Crystal; Space group; Case; Method; Remark; Result; lab value
tetragonal LuRhIn₅; P4/mmm, no. 123; -; r²SCAN; -; "energy above the convex hull 0.0 meV atom⁻¹; energy of cohesion 3.58 eV/atom; D(EF) 0.31 per eV per atom; Sommerfeld constant without mass enhancement 5.04 mJ/(mol K²); ρ_calc 9.05 g/cm^3"; -
rhombohedral AgIn₄SbSe₈; R3m, no. 160; -; r²SCAN+rVV10; -; "energy above the convex hull 25 meV atom⁻¹; energy of cohesion 3.26 eV/atom; D(EF) 0.08 per eV per atom; Sommerfeld constant without mass enhancement 2.7 mJ/(mol K²); ρ_calc 5.85 g/cm^3; formation energy per atom including spin-orbit coupling -0.532 eV/atom"; -
cubic CaMgNi₄; F4̄3m, no. 216; -; a learned potential, quasi-harmonic to first order, at constant pressure, on a structure that the potential relaxed and DFT didn't; -; constant-pressure heat capacity at room temperature from a machine-learning potential 142.2 J/(mol K); -
La3C3Cl2; P21/c; -; r²SCAN; -; "energy above the convex hull 0.0 meV atom⁻¹; energy of cohesion 5.95 eV/atom; D(EF) 0.32 per eV per atom; Sommerfeld constant without mass enhancement 6.00 mJ/(mol K²); ρ_calc 5.10 g/cm^3"; -
monoclinic CuAlTeSe; Cc, no. 9; -; r²SCAN+rVV10, quasi-harmonic to first order, at constant pressure, with the electrons' part, if any; -; r2SCAN-calculated heat capacity Cp at room temperature 93.6 J/(mol K); -
cubic niobium monoxide (NbO); Pm3̄m, no. 221; biaxially strained by +3% in the (110) plane; PBEsol+DMFT; -; electronic specific heat coefficient Cel/T 3.232 mJ/(mol K²); unstrained NbO (ordered defect NaCl, Pm-3m): Sommerfeld coefficient = 2.48 mJ/(mol K²)
hexagonal Ca₇Pb₆La₂Ge₆Si₃O₃₄; P6̄, no. 174; -; r²SCAN, harmonic, at constant volume; -; r2SCAN harmonic phonon heat capacity at 298 K 1108 J/(mol K); -
hexagonal LaPdAs; P6₃/mmc, no. 194; -; r²SCAN; -; "isochoric heat capacity CV at T = 50 K 35.1 J/(mol K); isochoric heat capacity CV at T = 100 K 58.2 J/(mol K); isochoric heat capacity CV at T = 200 K 69.9 J/(mol K); isochoric heat capacity CV at T = 298 K 72.6 J/(mol K); isochoric heat capacity CV at T = 600 K 74.1 J/(mol K); isochoric heat capacity CV at T = 1000 K 74.7 J/(mol K)"; -
tetragonal Cu₉SbAs₂S₁₂; I4̄2m, no. 121; -; r²SCAN; -; "isochoric heat capacity CV at T = 50 K 168 J/(mol K); isochoric heat capacity CV at T = 100 K 336 J/(mol K); isochoric heat capacity CV at T = 200 K 499 J/(mol K); isochoric heat capacity CV at T = 298 K 550 J/(mol K); isochoric heat capacity CV at T = 600 K 586 J/(mol K); isochoric heat capacity CV at T = 1000 K 593 J/(mol K)"; -
tetragonal Sc₆Zr₂Ti; P4₂/mnm, no. 136; -; r²SCAN; -; "energy above the convex hull 88 meV atom⁻¹; energy of cohesion 4.39 eV/atom; D(EF) 1.12 per eV per atom; Sommerfeld constant without mass enhancement 23.76 mJ/(mol K²); ρ_calc 3.90 g/cm^3"; -
NiAs-type palladium monotelluride (PdTe); -; biaxially strained by -0.5% in the (0001) plane; PBEsol+DMFT; -; electronic specific heat coefficient Cel/T 2.722 mJ/(mol K²); PdTe (P63/mmc): Sommerfeld coefficient = 6.3 mJ/(mol K²) (below 10 K, from the heat capacity, on a polycrystal)
rhombohedral RbLaO₂; R3̄m, no. 166; -; PET-OMAD-S (machine-learned potential); -; 298.15 K entropy 128.68 J/(mol K); -
tetragonal Ti₃Ru₄Al; I4/mmm, no. 139; -; r²SCAN; -; "energy above the convex hull 0.0 meV atom⁻¹; energy of cohesion 6.22 eV/atom; D(EF) 0.33 per eV per atom; Sommerfeld constant without mass enhancement 6.24 mJ/(mol K²); ρ_calc 8.45 g/cm^3"; -
W-Y-Pd-Al glass (20 at.% Y, 17 at.% Pd and 12 at.% Al, balance W); -; -; r²SCAN; "a learned potential made the glass; the alloy has partly unmixed"; "vibrational entropy at 300 K 4.57 k_B per atom; zero point energy EZP 26.8 meV atom⁻¹"; -
HfTiAsP; P-6m2; -; PBEsol+DMFT; -; electronic specific heat coefficient Cel/T 3.364 mJ/(mol K²); -
orthorhombic CaY₃Ga₂; Pmc2₁, no. 26; -; r²SCAN; -; "energy above the convex hull 64 meV atom⁻¹; energy of cohesion 3.83 eV/atom; D(EF) 0.47 per eV per atom; Sommerfeld constant without mass enhancement 6.66 mJ/(mol K²); ρ_calc 4.74 g/cm^3"; -
rhombohedral CrW₂Se₂S₄; R3m, no. 160; -; r²SCAN+rVV10; -; "isochoric heat capacity CV at T = 50 K 36.0 J/(mol K); isochoric heat capacity CV at T = 100 K 94.5 J/(mol K); isochoric heat capacity CV at T = 200 K 167.4 J/(mol K); isochoric heat capacity CV at T = 298 K 195.3 J/(mol K); isochoric heat capacity CV at T = 600 K 216.9 J/(mol K); isochoric heat capacity CV at T = 1000 K 221.4 J/(mol K)"; -
orthorhombic La₃PtN; Pnma, no. 62; -; r²SCAN; -; "energy above the convex hull 0.0 meV atom⁻¹; energy of cohesion 5.63 eV/atom; D(EF) 0.84 per eV per atom; Sommerfeld constant without mass enhancement 9.90 mJ/(mol K²); ρ_calc 8.40 g/cm^3; formation energy per atom including spin-orbit coupling -1.170 eV/atom"; -
monoclinic La₄GaAl; C2/m, no. 12; -; r²SCAN; -; "energy above the convex hull 59 meV atom⁻¹; energy of cohesion 4.05 eV/atom; D(EF) 0.74 per eV per atom; Sommerfeld constant without mass enhancement 10.44 mJ/(mol K²); ρ_calc 6.09 g/cm^3"; -
cubic InVF₃; Pm3̄m, no. 221; -; r²SCAN+U; -; "vibrational entropy at 50 K 32.0 J/(mol K); vibrational entropy at 100 K 73.0 J/(mol K); vibrational entropy at 200 K 134.5 J/(mol K); vibrational entropy at 298 K 178.0 J/(mol K); vibrational entropy at 600 K 260.5 J/(mol K); vibrational entropy at 1000 K 323.0 J/(mol K)"; -
trigonal Pd₂VMo₂Se₁₀; P3̄m1, no. 164; -; PBEsol+DMFT; -; electronic specific heat coefficient Cel/T 30.47 mJ/(mol K²); -
monoclinic Y₆GaP₂S₃; C2/m, no. 12; -; r²SCAN; -; "energy above the convex hull 34 meV atom⁻¹; energy of cohesion 5.51 eV/atom; D(EF) 0.25 per eV per atom; Sommerfeld constant without mass enhancement 7.2 mJ/(mol K²); ρ_calc 4.66 g/cm^3"; -
tetragonal WMn₂Ge; P4/mmm, no. 123; -; PBEsol+DMFT; -; electronic specific heat coefficient Cel/T 5.560 mJ/(mol K²); -
LaCoNiP2; I-4m2; (100) surface, 5.7 Å film; PBEsol+DMFT; -; electronic specific heat coefficient Cel/T 4.870 mJ/(mol K²); -
trigonal CaMg₅P₄; P3̄m1, no. 164; -; PET-OMAD-S (machine-learned potential); -; "softest optical mode frequency at q = 0 (negative if unstable) 88.00 1/cm; αV/3 (300 K) 15.77 ×10⁻⁶ K⁻¹; mode-averaged Grüneisen parameter at room temperature 1.475; Cp at room temperature 228.9 J/(mol K); 298.15 K entropy 267.5 J/(mol K)"; -
orthorhombic NiCu₃; Pmmm, no. 47; -; r²SCAN; -; "softest optical mode frequency at q = 0 (negative if unstable) 128.4 1/cm; αV/3 (300 K) 12.94 ×10⁻⁶ K⁻¹; mode-averaged Grüneisen parameter at room temperature 1.977; Cp at room temperature 96.60 J/(mol K); 298.15 K entropy 120.64 J/(mol K)"; -
tetragonal pentaniobium trisilicide (Nb5Si3); I4/mcm, no. 140; -; PBEsol+DMFT; -; electronic specific heat coefficient Cel/T 8.216 mJ/(mol K²); -
orthorhombic MoAlSi; Fdd2, no. 43; -; r²SCAN; -; "energy above the convex hull 29 meV atom⁻¹; energy of cohesion 5.02 eV/atom; D(EF) 0.54 per eV per atom; Sommerfeld constant without mass enhancement 3.78 mJ/(mol K²); ρ_calc 5.89 g/cm^3"; -
tetragonal Ho₅In₃; I4/mcm, no. 140; -; r²SCAN; -; "energy above the convex hull 0.0 meV atom⁻¹; D(EF) 0.68 per eV per atom; Sommerfeld constant without mass enhancement 12.72 mJ/(mol K²); ρ_calc 8.83 g/cm^3"; -
TaNbSe3; Ama2; -; r²SCAN+rVV10; -; "energy above the convex hull 81 meV atom⁻¹; energy of cohesion 5.53 eV/atom; D(EF) 0.23 per eV per atom; Sommerfeld constant without mass enhancement 2.65 mJ/(mol K²); ρ_calc 7.90 g/cm^3; formation energy per atom including spin-orbit coupling -0.881 eV/atom"; -
hexagonal La₆In₂Sb; P6̄2m, no. 189; -; r²SCAN; -; "energy above the convex hull 30 meV atom⁻¹; energy of cohesion 4.10 eV/atom; D(EF) 0.82 per eV per atom; Sommerfeld constant without mass enhancement 17.37 mJ/(mol K²); ρ_calc 6.27 g/cm^3; formation energy per atom including spin-orbit coupling -0.665 eV/atom"; -
Ga3As2Sb; P3m1; -; GGA-PBEsol; -; 298.15 K entropy 211.86 J/(mol K); -